## LaAgMo<sub>2</sub>O<sub>8</sub> (silver lanthanum double molybdate) (I-4), biaxially strained by +3% in the (001) plane
r2SCAN meta-GGA results
lowest optical phonon at the zone centre (negative if imaginary): 65.27 cm⁻¹
mean electronic relative permittivity: 4.331
long-wavelength refractive index (mean over directions): 2.081
birefringence (extraordinary less ordinary index): -0.026

## Sc<sub>2</sub>Se<sub>3</sub> (scandium sesquiselenide) (Immm), +0.5% [010] uniaxial strain
r2SCAN meta-GGA results
lowest optical phonon at the zone centre (negative if imaginary): 77.00 cm⁻¹

## B<sub>5</sub>P<sub>3</sub>AsSb (R3m)
DFT (PBEsol) results
lowest optical phonon at the zone centre (negative if imaginary): 89.81 cm⁻¹

## Cd2MgSe2Te (Immm), on the lattice of Pb2MgSe2Te
SevenNet-0 (machine-learned potential) results
lowest optical phonon at the zone centre (negative if imaginary): -82.44 cm⁻¹

## Pb<sub>4</sub>ZnS<sub>3</sub>Se<sub>2</sub> (R3m)
DFT (PBEsol) results
lowest optical phonon at the zone centre (negative if imaginary): 14.67 cm⁻¹

## beta-Zn2P2O7 (C2/m)
HSE06 hybrid DFT results
lowest optical phonon at the zone centre (negative if imaginary): 63.39 cm⁻¹

## CaSnO<sub>3</sub> (calcium metastannate) (R-3), -3% [11-20] uniaxial strain
rigid-ion Morse (force field) results
lowest optical phonon at the zone centre (negative if imaginary): 176.2 cm⁻¹

## RbScTe<sub>2</sub> (R-3m)
PET-OMat-S (machine-learned potential) results
lowest optical phonon at the zone centre (negative if imaginary): 62.24 cm⁻¹

## InNiF6 (R-3), -1.5% uniaxial strain along [0001]
PET-OMat-S (machine-learned potential) results
lowest optical phonon at the zone centre (negative if imaginary): 117.4 cm⁻¹

## BaRh (P6<sub>3</sub>/mmc)
r2SCAN meta-GGA results
lowest optical phonon at the zone centre (negative if imaginary): 27.40 cm⁻¹

## Lu2Zr2Se7 (Fd-3m)
DFT (PBEsol) results
lowest optical phonon at the zone centre (negative if imaginary): -87.75 cm⁻¹

## KSr<sub>2</sub>Nb<sub>3</sub>O<sub>10</sub> (P4/mmm)
r2SCAN+D3(BJ)-ATM results
lowest optical phonon at the zone centre (negative if imaginary): -43.31 cm⁻¹
mean electronic relative permittivity: 4.153
long-wavelength refractive index (mean over directions): 2.038
birefringence (extraordinary less ordinary index): -0.178

## L12-ordered CoPt<sub>3</sub>, biaxially strained by -1.5% in the (001) plane
r2SCAN meta-GGA results
lowest optical phonon at the zone centre (negative if imaginary): 109.9 cm⁻¹

## ThCr2Si2-type SrCo<sub>2</sub>Si<sub>2</sub> (I4/mmm), biaxially strained by -0.5% in the (001) plane
MACE-MPA-0 (machine-learned potential) results
lowest optical phonon at the zone centre (negative if imaginary): 143.9 cm⁻¹

## ordered In<sub>0.25</sub>Ga<sub>0.75</sub>Te<sub>0.75</sub>S<sub>0.25</sub> (P3m1), under 1 GPa pressure
r2SCAN+D3(BJ) results
lowest optical phonon at the zone centre (negative if imaginary): 21.29 cm⁻¹

## K2PdH6 (Fm-3m)
r2SCAN+D3(BJ)-ATM results
lowest optical phonon at the zone centre (negative if imaginary): 122.8 cm⁻¹
mean electronic relative permittivity: 2.793
long-wavelength refractive index (mean over directions): 1.671
birefringence (extraordinary less ordinary index): 0.000

## TiNi<sub>2</sub> (Cmcm), +1% [010] uniaxial strain
SevenNet-0 (machine-learned potential) results
lowest optical phonon at the zone centre (negative if imaginary): 122.6 cm⁻¹

## TiV<sub>2</sub>MoN<sub>4</sub> (P3m1)
DFT (PBEsol) results
lowest optical phonon at the zone centre (negative if imaginary): 159.4 cm⁻¹

## NaGeP (P3m1)
PET-OMat-S+D3(BJ) (machine-learned potential) results
lowest optical phonon at the zone centre (negative if imaginary): 107.8 cm⁻¹

## Y<sub>2</sub>NiZnSi<sub>2</sub> (Pmm2)
PET-OMat-S (machine-learned potential) results
lowest optical phonon at the zone centre (negative if imaginary): 112.1 cm⁻¹

## Hf<sub>2</sub>ZrRh (P4/mmm), +0.8% [110] uniaxial strain
r2SCAN meta-GGA results
lowest optical phonon at the zone centre (negative if imaginary): 77.06 cm⁻¹

## Ca<sub>4</sub>Cl<sub>3</sub>FAt<sub>4</sub> (I-42m)
HSE06+D3 results
lowest optical phonon at the zone centre (negative if imaginary): -59.82 cm⁻¹

## Na2CrO4 (R-3)
DFT (PBEsol) results
lowest optical phonon at the zone centre (negative if imaginary): 32.96 cm⁻¹
mean electronic relative permittivity: 2.646
long-wavelength refractive index (mean over directions): 1.627
birefringence (extraordinary less ordinary index): 0.003
lab value: Na2CrO4 (Cmcm): refractive index 1.765 (powder, at 589 nm, least principal value, grain immersion in white light)

## ordered MgSe<sub>0.4</sub>Te<sub>0.6</sub> (I-4m2), same cell size and shape as Mg<sub>5</sub>S<sub>2</sub>Te<sub>3</sub>
DFT (PBEsol) results
lowest optical phonon at the zone centre (negative if imaginary): 32.92 cm⁻¹
mean electronic relative permittivity: 5.411
long-wavelength refractive index (mean over directions): 2.326
birefringence (extraordinary less ordinary index): 0.000